At the DFT-r2SCAN level, LiCa₂FeN₂ (space group P4₂/mnm, tetragonal) shows an E_hull of 1 meV per atom, a cohesive energy of 4.09 eV per atom and a crystallographic density D_x of 3.01 g/cm³.

At the DFT-r2SCAN level, B2 ScRh (space group Pm3̄m, cubic) shows a lattice parameter a of 3.210 Å. Measurements on it find a = 3.206 Å (experimental lattice constant quoted from earlier work).

According to DFT-r2SCAN, BaAg₂SiTe₃Se (space group Cm, monoclinic) has an average Te nearest-neighbor distance of 2.517 Å.

At the DFT-r2SCAN level, Na2BaPtO4 (space group I-4m2) shows a softest optical mode frequency at q = 0 (negative if unstable) of 41.61 1/cm.

At the Boltzmann equation in the hybrid HSE06 level, CaB4O7 (space group Pmn21) (temperature: 300) shows a Tr(κ_ph)/3 at 300 K at the HSE06 level of 8.5 W/(m·K), a lowest principal lattice thermal conductivity (LTC) at 300 K from an HSE06 phonon BTE calculation of 5.82 W/(m·K), a κ_L anisotropy (max/min) at 300 K from the HSE06 phonon BTE of 1.70, an average phonon broadening relative to mode frequency at 300 K from the BTE with the HSE06 hybrid functional of 1.10 % and a relative coherence contribution to the lattice thermal conductivity at 300 K (BTE, HSE06) of 6.00 %.

According to DFT-r2SCAN, ScHf₄TaGe₄ (space group P4/m, tetragonal) has a plasma energy of 2.93 eV, a √⟨v_F²⟩ of 3.28 ×10⁵ m/s, a bulk resistivity × electron mean free path of 20.1 ×10⁻¹⁶ Ω m², a lowest Drude plasma frequency of 2.89 eV, an ω_p,max of 3.01 eV and a product of bulk resistivity and mean free path (ρ_0λ) along the optimal axis of 20.0 ×10⁻¹⁶ Ω m².

At the r2SCAN+rVV10 shifted to the HSE06 gap level, Cs₂Li₂US₄ (space group C2/m, monoclinic) shows a computed optical absorption onset relative to E_g of 0.18 eV, a photon energy hν at the 10 per micron onset of direct absorption of 3.18 eV, a direct optical absorption coefficient α at λ = 589 nm of 0.00 per μm and an ideal solar cell efficiency for a 0.5 μm thick absorber with direct absorption only of 6.5 %.

At the DFT-HSE06 level, B2 RuAl (space group Pm-3m) shows an average volume per atom of 13.1 A^3/atom. Experiment gives RuAl (Pm-3m) a volume of 13.39 Å³/atom (diffraction).

According to r2SCAN and PBEsol+U, CuAl2Cr3Se8 (space group R3m) has an elastic modulus c11 of 136 GPa, an elastic modulus c12 of 53.6 GPa, an elastic modulus c13 of 47.4 GPa, an elastic modulus c33 of 145 GPa, an elastic modulus c44 of 36.1 GPa and an elastic modulus c14 of 8.8 GPa.

According to DFT-HSE06, Na₃NbO₄ (space group P2/c, monoclinic) has a computed band gap of 5.56 eV.

According to r2SCAN + spin-orbit coupling, electrons in HgCd2O3 (space group Imm2) (remark: The undoped crystal's own electrons and holes change the coefficient by 10 μV/K or more up to 10¹⁹ per cm³ at 300 K, up to 10¹⁹ at 600 K and up to 10²⁰ at 900 K, and the second set's often at heavier doping and lower temperature too. Those values hang on the gap, and on giving electrons and holes the same relaxation time. r2SCAN usually makes a gap too narrow. HSE06 gives these bands a gap of 0.29 eV) has a 900 K Seebeck coefficient when doped to 1e+18 carriers per cubic centimeter of -54 μV/K, a 900 K Seebeck coefficient when doped to 1e+19 carriers per cubic centimeter of -58 μV/K and a 900 K Seebeck coefficient when doped to 1e+20 carriers per cubic centimeter of -85 μV/K.

At the DFT-HSE06 level, a Ca interstitial defect in a-Zr₃₃.₃₃O₆₆.₆₇ (averaged over sites) (remark: this method failed its lab check; a learned potential made the glass; the carrier often lies away from the defect) shows a (+1/+2) CTL above the VBM of 4.34 eV, a (+1/+2) CTL below the CBM of 0.87 eV, a (0/+1) CTL above the VBM of 4.54 eV and a (0/+1) CTL below the CBM of 0.67 eV.

According to HSE06 + spin-orbit coupling, MgCdTeSe (space group R3m, rhombohedral) has a ratio of electrical conductivity to relaxation time at 900 K without doping of 0.00029 ×10¹⁸ per Ω m s.

At the DFT-r2SCAN level, TiNbRu₂Co₂ (space group Imm2, orthorhombic) (+0.75% biaxial strain parallel to (010)) shows a lattice parameter a of 4.808 Å, a b of 4.946 Å, a c of 6.974 Å, a crystallographic density D_x of 9.227 g/cm³, a mean nearest-neighbour distance of 2.552 Å and a shortest Ti–neighbor distance in the first coordination shell of 2.808 Å.

According to r2SCAN+rVV10, RbAgPu₂Te₄ (space group Cmcm, orthorhombic) has a barycentre of the filled part of the Pu 5f band referenced to the valence band edge E_v of -0.91 eV, a number of electrons in occupied 5s states per Te atom of 1.6, a barycentre of the filled part of the Te 5s band referenced to the valence band edge E_v of -10.70 eV, a number of electrons in occupied 5p states per Te atom of 4.5 and a barycentre of the filled part of the Te 5p band referenced to the valence band edge E_v of -2.18 eV.

At the r2SCAN+rVV10 and r2SCAN level, K₃SbS₄ (space group Cmc2₁, orthorhombic) shows a peak center of the strongest Raman line of 354 1/cm, a percentage contribution of the strongest mode to the total integrated Raman intensity of 44, a Raman scattering efficiency of the most intense mode of 890 ×10⁻⁹ per cm per sr, a Raman scattering efficiency dS/dΩ summed over all modes of 2000 ×10⁻⁹ per cm per sr and an average electronic permittivity ε_el of 3.71.

At the DFT-r2SCAN level, CaPt₂Ge₂ (space group C2/m, monoclinic) shows an average volume per atom of 19.1 A^3/atom.

At the PBEsol+SOC level, L10 CoPt (space group P4/mmm, tetragonal) shows a total magnetic moment per atom of 1.07 μB/atom. In experiments on it, the net moment is 1.2 μB/atom.

At the DFT-r2SCAN level, IrPdGe₂ (space group Pmc2₁, orthorhombic) shows an absorption cross section per unit volume of a small sphere in water from 400 to 700 nm of 11 μm²/μm³ and an absorption cross section per unit volume of a small sphere in water from 700 to 1350 nm of 4.0 μm²/μm³.

At the DFT-HSE06 level, LiFe₃O₄ (space group P1̄, triclinic) shows a maximum absolute site-projected moment within Fe spheres of 3.98 Bohr magnetons.

At the DFT-HSE06 level, IrAl2 (space group Immm) shows a softest optical mode frequency at q = 0 (negative if unstable) of 173.9 1/cm.

According to DFT-r2SCAN, MoReAlSi₃ (space group P4₂/mnm, tetragonal) has a crystallographic density D_x of 8.11 g/cm³, an E_hull (compound itself excluded from the hull) of 48 meV per atom, a cohesive energy of 5.58 eV per atom and a total density of states (TDOS) at E_F of 0.10 per eV per atom.

At the DFT-r2SCAN level, LiAg₂Al (space group Fm3̄m, cubic) shows a wavelength of the dip in reflectivity of 440 nm and a R_min at the reflectivity dip of 29 %.

According to r2SCAN+rVV10 and r2SCAN, Cu₂CrS₄ (space group P4̄2m, tetragonal) has an average electronic permittivity ε_el of 7.89.